Calculations on Sc₅Hg₂B₈ in #166 with DFT-r2SCAN yield a formation energy of -0.8 eV per atom.
With DFT-r2SCAN, we obtain for LaNi₃In₆ in #59 a wavelength (dip in reflectance) of 480 nm and a reflectance (dip in reflectance) of 51 %.
With DFT-r2SCAN, we obtain for Tm₂CuB₄O₁₀ in #14 a rms displacement at 298 K (B, a) of 0.058 Å, a rms displacement at 298 K (B, b) of 0.062 Å, a rms displacement at 298 K (B, c) of 0.058 Å, a rms displacement at 298 K (O, a) of 0.062 Å, a rms displacement at 298 K (O, b) of 0.069 Å and a rms displacement at 298 K (O, c) of 0.063 Å.
Calculations on YBi₅Ti₃MoO₁₈ in #1 with DFT-r2SCAN yield a density of 7.61 g/cm³, an energy above competing phases of 14 meV/atom and a cohesive energy of 5.43 eV/atom.
With DFT-r2SCAN, we obtain for LaNi₂Al₃ in #63 a magnetic moment of 0.0 μB per atom.
Calculations on CeNiCl₆ in #162 with r2SCAN+U+rVV10 yield an energy above hull of 94 meV/atom and a density of 3.19 g/cm³.
With r2SCAN+rVV10, we obtain for C12H6HgI2N2O2 in Cc an electrons per atom (filled shells, N 2p) of 3.5, a band centre from the valence band top (filled shells, N 2p) of -4.69 eV, an electrons per atom (filled shells, H 1s) of 0.7, a band centre from the valence band top (filled shells, H 1s) of -6.13 eV, an electrons per atom (filled shells, I 5p) of 5.5 and a band centre from the valence band top (filled shells, I 5p) of -0.89 eV.
With r2SCAN+rVV10, we obtain for C₁₃H₁₀Br₂FNO in #2 an energy above hull of 250 meV/atom, a cohesive energy of 4.99 eV/atom and a density of 1.90 g/cm³.
Calculations on Ca3Al3NbSi2O14 in P321 (at 300 K) with DFT-r2SCAN yield a lattice thermal conductivity within one 100 nm grain (a) of 1.7 W/(m K), a lattice thermal conductivity within one 100 nm grain (b) of 1.7 W/(m K) and a lattice thermal conductivity within one 100 nm grain (c) of 2.0 W/(m K).
Calculations on TiTaAl₂ in #10 with HISS yield a volume of 17 Å³ per atom.
Calculations on LaOBr in P4/nmm (at 1 GPa) with M06-2X yield a calculated smallest direct gap of 7.892 eV. When LaOBr (P4/nmm) at ambient pressure is measured, the band gap is 5.35 eV (powder, diffuse reflectance).
Calculations on H(O) in SiO glass (atomic ratio Si:O = 33.3:66.7) with DFT-HSE06 (remark: this method failed its lab check; a learned potential made the glass; HSE06 spreads holes too much in silica) yield a standard deviation over sites of the transition level above valence band (+1/0) of 0.40 eV, a standard deviation over sites of the transition level above valence band (0/-1) of 0.37 eV and a standard deviation over sites of the transition level above valence band (+1/-1) of 0.13 eV.
Calculations on Li₅MnO₄ in #2 with r2SCAN+U shifted to the HSE06 gap yield an onset of direct absorption at 1 per μm of 4.66 eV, a calculated onset above band gap of 0.30 eV, an onset of direct absorption at 10 per μm of 4.96 eV, a direct absorption at 589 nm of 0.00 per μm and an efficiency of an ideal solar cell 0.5 μm thick by direct absorption of 0.0 %.
With r2SCAN+rVV10, we obtain for La(111) on YF3(111) (β-YF3 structure) a spacing of 1.73 Å.
Calculations on SrLuFe₂O₅ in #123 with N12 yield a calculated band gap of 0.0 eV.
With DFT-r2SCAN, we obtain for Mg₆IrPt₅ in #10 an elastic constant (C11) of 239 GPa, an elastic constant (C12) of 114 GPa, an elastic constant (C13) of 56.8 GPa, an elastic constant (C22) of 208 GPa, an elastic constant (C23) of 110 GPa and an elastic constant (C33) of 246 GPa.
Calculations on Zr2Pt2Ga in C2/c with HSE12 yield a density of states within about 0.2 eV of the Fermi level of 0.586 states/eV per atom.
With r2SCAN+rVV10 with HSE06 band edges, we obtain for Pm-3m YB6(110) on Pm-3m PbTiO3(100) (remark: this method failed a lab check: a barrier's change between two metals on one substrate) an electron barrier of 0.173 eV and a hole barrier of 2.53 eV.
With r2SCAN+rVV10, we obtain for aluminum calcium silicon oxide glass (Ca/(Al+Ca+Si) = 0.26, Si/(Al+Ca+Si) = 0.19) (remark: a learned potential made the glass) a mean Born charge (Al) of 2.65 e, a mean Born charge (Ca) of 2.36 e, a mean Born charge (O) of -1.81 e and a mean Born charge (Si) of 3.08 e.
Calculations on Ba₃Ta₄O₁₂ in #187 with DFT-r2SCAN yield a volume of 15 Å³ per atom.
With DFT-r2SCAN, we obtain for the (201) surface of Ni3Te2Se4 in C2/m (ending in half a plane of Se over Te) a work function of 5.0 eV.
With DFT-r2SCAN, we obtain for ScIrAl in #189 a resistivity times mean free path along worst axis of 28.1 ×10⁻¹⁶ Ω m².
Calculations on MnIrZnGa in #216 with DFT-r2SCAN yield a nearest neighbours (Ir–Zn) of 2.62 Å, a nearest neighbours (Mn–Ga) of 2.62 Å and a nearest neighbours (Mn–Zn) of 2.62 Å.
With r2SCAN shifted to the HSE06 gap, we obtain for CaYCuTe2S in Cmcm a refractive index at 589 nm (along a) of 3.41, a refractive index at 589 nm (along b) of 3.47 and a refractive index at 589 nm (along c) of 3.19.